Computed values

| crystal | space group | case | method | remark | result | experiment |
|---|---|---|---|---|---|---|
| InSiSe3 | P-31m | silicon-site vacancy, defect formation energy minimized over growth conditions | r2SCAN+rVV10 with HSE06 band edges | further charges may be stable | formation energy with Fermi level in mid gap 1.31 eV | - |
| HfBeSi | P63/mmc | - | r2SCAN | - | highest phonon frequency 726 cm-1; mean phonon frequency 348 cm-1; Debye temperature of the mean phonon frequency 667 K; widest phonon gap 235 cm-1; zero point energy 64.7 meV/atom; isochoric specific heat at 298 K 0.268 J/(g K) | - |
| carbon dioxide (CO2) | P4_2/mnm | - | PBEsol+D3(BJ) | - | elastic constant C33 9.02 GPa; elastic constant C44 5.76 GPa; Poisson's ratio (Hill average) 0.258 | CO2 (Pa-3): Poisson's ratio = 0.26 (80 K) |
| Gd2MgCrO6 | P-1 | - | HSE06 | - | calculated least direct gap 2.58 eV | - |
| chalcopyrite copper aluminum disulfide | - | conduction electrons | r2SCAN with spin–orbit coupling | - | highest power factor over relaxation time (with a coefficient of at least 100 microvolt per K, 300 K) 7.8 ×10¹⁰ W/(m K² s) | - |
| LuFe2O4 | Pm | - | r2SCAN+U and HSE06 | - | electronic permittivity 6.92; ionic permittivity 22.2; refractive index 2.63; birefringence 1.179; reflectance below the gap 0.202; electronic polarisability 12.4 Å³ per formula unit | - |
| Au4In2Bi | C2/c | - | r2SCAN | - | field gradient Vzz (In) 9.20 ×10²¹ V/m²; field gradient's asymmetry (In) 0.90; quadrupole coupling size (In) 172 MHz; highest NQR line (In) 26.6 MHz; field gradient Vzz (Bi) -18.1 ×10²¹ V/m²; field gradient's asymmetry (Bi) 0.85 | - |
| Ca(BH4)2 | P42/m | - | HSE06 | - | calculated band gap 6.58 eV | - |
| NiRh2Al3 | P4/mmm | - | r2SCAN | - | states at the Fermi level per eV per atom of its element (Ni 3d) 0.74; states at the Fermi level per eV per atom of its element (Rh 4d) 0.49; states at the Fermi level per eV per atom of its element (Al 3p) 0.21 | - |
| RbBa2TaO5 | Immm | - | r2SCAN | - | energy above hull 4 meV/atom; cohesive energy 5.91 eV/atom; density 6.44 g/cm³; formation energy with spin-orbit coupling -2.915 eV/atom | - |
| Na5Cr(PO4)2F2 | P-3 | - | r2SCAN+U | - | effective density of valence states at 300 K 1e+21 per cm³; distance to the next valence band of its spin 0.00 eV; distance to the valence top of the other spin 0.65 eV | - |
| Ca2MgSbAs | Cmc2_1 | absolute temperature 600 K | r2SCAN+rVV10 | - | median free path (heat carriers) 15 nm; median speed (heat carriers) 2.3 km/s; median lifetime (heat carriers) 5.6 ps | - |
| NaLi2VS2Se2 | Cmm2 | - | r2SCAN | - | static dielectric constant 4.1 | - |
| K2AlF6 | P-3m1 | - | OFR2 | - | volume 13.4 Å³ per atom | - |
| La4Ag3Au | Pmm2 | - | r2SCAN | - | electrons per atom (filled shells, Au 5d) 9.5; band centre from the Fermi level (filled shells, Au 5d) -4.98 eV | - |
| ordered GeSe1.5S0.5 | Cm | - | r2SCAN+rVV10 | - | isochoric specific heat at 298 K 0.333 J/(g K) | - |
| C16H26Cu2N4O12 | P-1 | - | r2SCAN+rVV10 shifted to the HSE06 gap | - | refractive index at long wavelengths 1.65; electronic permittivity 2.71; refractive index at 589 nm 1.67; birefringence at long wavelengths 0.226; birefringence at 589 nm 0.241; Abbe number 36 | - |
| SrZnAsF | P4/nmm | O on As's site | r2SCAN with HSE06 band edges | further charges may be stable | transition level above valence band (+1/-1) 0.99 eV; transition level below conduction band (+1/-1) 0.52 eV | - |
| film of cubic NaF (100) on triclinic HfZrO4 (001) [baddeleyite (001)] | - | - | r2SCAN+rVV10 | - | work of separation 0.739 J/m²; shortest distance across 2.04 Å; interface dipole -2.24 eV | - |
| V3OF11 | Pc | - | r2SCAN+U+rVV10 | - | hole mass (along c) 4.0 m_e; hole mass (along b) 50 m_e | - |
| BiPTe2S4 | P1 | external pressure of 2 GPa | HSE06 | doubtful: the cells may differ in a second way, such as a distortion that only some of them made, so their differences needn't come from the stated change | calculated smallest direct gap 1.861 eV | - |
| NaTcF6 | R-3 | - | r2SCAN | - | magnetisation 0.20 T | - |
| In4GeS4 | Pa-3 | - | r2SCAN | - | gap slope with pressure 82.8 meV/GPa; calculated gap slope with log volume -2.71 eV; calculated least direct gap slope with log volume -2.71 eV; hydrostatic bulk modulus 32.8 GPa | - |
| La5IrSn2 | Pbam | - | r2SCAN | - | formation energy -0.85 eV per atom | - |